Simulation summary

AgCSm3 [Pm-3m, no. 221] / the Hubbard-I limit (on PBEsol, with multiplets scaled to measurement) / E(empty 4f) − EF 1.44 eV / Hubbard-I lanthanide valency 3
CuMgSm [P-62m, no. 189] / the Hubbard-I limit (on PBEsol, with multiplets scaled to measurement) / E(empty 4f) − EF 0.73 eV / Hubbard-I lanthanide valency 3